According to r2SCAN and r2SCAN+rVV10, monoclinic TiGeTe6 in C2/m, #12 has an electronic permittivity of 22.7, an ionic permittivity of 20.8, a refractive index of 4.77, a birefringence of 2.522, a reflectance below the gap of 0.427 and an electronic polarisability of 50.0 Å³ per formula unit. At the r2SCAN+rVV10 level, monoclinic Rb2U3Po6 in C2/m, #12 shows a states at Fermi level with spin-orbit coupling of 0.35 per eV per atom. At the r2SCAN+rVV10 level, amorphous Si0.75Y0.25O0.938N0.625 (remark: a learned potential made the glass; this method failed its lab check; its conductivities tend to be low) shows a Allen-Feldman thermal conductivity (600 K) of 1.04 W/(m K). At the DFT (r2SCAN) level, Ra2CaPaO6 in C2/m shows a magnetic moment of 0.10 μB/atom. According to DFT (r2SCAN), orthorhombic scandium titanium oxide (Sc2TiO) in Cmmm, #65 has a volume of 16.1 Å³/atom. At the DFT (r2SCAN) level, YbNi4Tl in F-43m shows a unscreened plasma energy of free electrons of 3.10 eV, a lowest plasmon of 9.63 eV, a plasmonic quality −ε1/ε2 at 633 nm of 0.65, a sunlight absorbed by an opaque piece of 39 %, a daylight through a 10 nm film of 35 % and a mean interband ε2 from 800 to 2500 nm of 53. According to DFT (r2SCAN), a (11-2)-oriented surface of monoclinic actinium platinum oxide (Ac5Pt2O12) in C2/m, #12 has a surface energy of 0.79 J/m2. According to DFT (r2SCAN), the (11-1) surface of BaGa2Si2O8 in C2/c (ending in GaSi over 2 O) has a computed gap at face of 3.39 eV. At the DFT (r2SCAN) level, B2 HfCo in Pm-3m shows a largest atomic moment of 1.44 μB, a magnetisation of 0.35 T, a size of the spin polarisation at Fermi level of 63 % and a lead of parallel spins over the best other order of 34 meV per magnetic atom. At the DFT (r2SCAN) level, monoclinic barium indium tin arsenide (Ba2InSnAs) in P21/m, #11 (remark: doubtful: a label or description may not fit the structure that was computed) shows a lattice constant a of 8.306 Å and a lattice constant c of 8.659 Å. At the r2SCAN, with independent particles level, tetragonal intermetallic Os5Al3 in P4/mmm, #123 shows a film's extinction coefficient k at 248 nm of 2.51 and a film's refractive index n at 248 nm of 1.93. At the r2SCAN+rVV10 level, In2Se3 in I41md shows a bulk over shear modulus of 1.90, a longitudinal sound speed of 2.62 km/s, a transverse sound speed of 1.46 km/s, a mean sound speed of 1.63 km/s, a Debye temperature of 151 K and a minimum lattice thermal conductivity of 0.30 W/(m K). According to PET-OMat-S (machine-learned potential), monoclinic TaTiHf2Nb2Si4 in P2/m, #10 has a volume of 16.5 Å³/atom. According to DFT (r2SCAN), Li2ZnGeO4 in Pc has a volume of 10.8 Å³/atom. According to DFT (r2SCAN), Ag7Zn2Ga3 in P2/m has a field gradient Vzz (Zn) of -3.52 ×10²¹ V/m², a field gradient's asymmetry (Zn) of 0.24, a quadrupole coupling size (Zn) of 10.4 MHz and a highest NQR line (Zn) of 3.08 MHz. According to DD-RSH-CAM, a v_O center in orthorhombic magnesium telluromolybdate (MgMoTeO6) in P21212, #18 (4c lattice site at (0.15, 0.28, 0.57) in reduced coordinates) has a transition level above valence band (+2/+1) of 2.86 eV, a transition level below conduction band (+2/+1) of 2.38 eV, a transition level above valence band (+1/-2) of 4.26 eV and a transition level below conduction band (+1/-2) of 0.99 eV. According to DFT (r2SCAN), PrPd2Si in Pnma has an interband ε2 (3 eV) of 12 and an interband ε2 (5 eV) of 7.8. According to DFT (r2SCAN), tetragonal NH4Sb4F13 in I-4, #82 has an electrons per atom (filled shells, Sb 5p) of 1.1, a band centre from the valence band top (filled shells, Sb 5p) of -3.50 eV, an electrons per atom (filled shells, F 2p) of 5.6 and a band centre from the valence band top (filled shells, F 2p) of -3.14 eV. According to DFT (r2SCAN), a (100)-oriented surface of tetragonal aluminum molybdenum oxide (Al2MoO6) in P42/mnm, #136 (terminated by 3 O, with Al2Mo beneath, from the bulk band edges) has a surface electron affinity of 6.95 eV. According to DFT (r2SCAN), tetragonal intermetallic CaCuGa5 in P4/mmm, #123 has a mean Bader basin volume (Ca) of 12.5 Å³, a mean Bader basin volume (Cu) of 14.7 Å³ and a mean Bader basin volume (Ga) of 19.8 Å³. According to evGW0, paraelectric antimony sulfoiodide (geometry from r2SCAN plus rVV10 nonlocal correlation) has a computed band gap of 2.58 eV. Experiment gives it a band gap of 1.89 eV (paraelectric orthorhombic Pnma, single crystal, 300 K, optical absorption spectroscopy). According to r2SCAN+U, a (100)-oriented surface of orthorhombic barium cobalt fluoride (BaCoF5) in P212121, #19 (F-terminated, with F (out of CoF), Ba, Co (out of CoF) and F beneath) has a moment within spheres of topmost atoms (Co) of 2.98 μB. At the DFT (r2SCAN) level, BaLaCu10 in Pmmm shows a mean interband ε2 from 800 to 2500 nm of 43. According to r2SCAN+rVV10, orthorhombic lead titanium oxide (Pb15TiO17) in Pmm2, #25 has an electron effective mass of 0.55 m_e.